DFT results

[GGA-PBEsol] TaWN (P31m): compression modulus = 325 GPa
[r2SCAN+rVV10] IrNb9S20 (P-1): compression modulus = 42 GPa
[PET-MAD-S 1.6 (machine-learned potential)] RbZnAs (P4/nmm): compression modulus = 21 GPa
[r2SCAN meta-GGA] PtCuZn4 (C2/m): compression modulus = 139 GPa
[r2SCAN meta-GGA] Fe5Ni6Ga (Immm): compression modulus = 185 GPa
[r2SCAN meta-GGA] tetragonal Mo2B (I4/mcm): compression modulus = 305 GPa [experiment: bulk modulus = 310 GPa (powder, XRD in a diamond anvil cell to 40 GPa)]
[HSE06 hybrid DFT] MgSc2N (R-3m): compression modulus = 83 GPa
[r2SCAN meta-GGA] melilite-type Ho2Be2SiO7: compression modulus = 178 GPa
[r2SCAN meta-GGA] NdPd3Si2 (Imma): compression modulus = 146 GPa
[HSE06+D3(BJ)] NbTe2Br2 (P-1): compression modulus = 33 GPa
[MACE-MPA-0 (machine-learned potential)] Cu2Zn2Ge (P-3m1): compression modulus = 87 GPa
[r2SCAN meta-GGA] PrAuGe (P6_3mc): compression modulus = 91 GPa
[r2SCAN meta-GGA] Cu6GeAs (Fm-3m): compression modulus = 140 GPa
[r2SCAN meta-GGA] Ba2YCu4O8 (Cmmm): compression modulus = 118 GPa [experiment: bulk modulus = 106 GPa (Birch equation fit to low-pressure data, with B'=39, neutron diffraction under pressure)]
[SevenNet-l3i5 (machine-learned potential)] NbTiGe (I4/mmm): compression modulus = 173 GPa
[r2SCAN+rVV10] SrAl4Se7 (Pmn2_1): compression modulus = 23 GPa